Calculated properties

[HISS+SOC] Mg4RhPd2Au (R-3m), +2% uniaxial strain along [0001]: volume = 16.0 Å³ per atom
[r2SCAN] La3CoGa3Sn2 (P-62m): volume = 24.5 Å³ per atom
[r2SCAN] NaGa4 (I4/mmm): volume = 19.6 Å³ per atom [expt.: volume = 19.96 Å³/atom (diffraction)]
[r2SCAN] PdAgAu (C2): volume = 16.5 Å³ per atom